DFT results

According to r2SCAN+U, monoclinic Mg₂CoMo₂O₅ (space group C2/m) has a max. atomic moment of 2.63 μ_B, a net magnetization of 0.03 T, an absolute DOS spin polarization at E_F of 36 % and an E(lowest non-FM order) − E(FM) of -125 meV per magnetic atom. At the WC level, rhombohedral GeP₃ (space group R3̄m) shows an average volume per atom of 17.5 Å³ per atom. In experiments on GeP3 (R-3m), the volume is 17.81 Å³/atom (diffraction). According to r2SCAN+rVV10, orthorhombic Cs₃Co₂Al₄F₂₁ (space group Cmcm) has an E_form of -3.30 eV/atom. According to G0W0@r2SCAN, NiCoMn2O6 (space group R3) (start: r²SCAN) has a G0W0 quasiparticle band gap (r2SCAN starting point) of 1.57 eV, a spin-conserving E_g^dir (G0W0/r²SCAN) of 1.59 eV, a splitting between majority- and minority-spin conduction band minima in r²SCAN-based G0W0 of 0.21 eV and a quasiparticle spin splitting of the VB edge in r²SCAN-based G_0W_0 of 0.94 eV.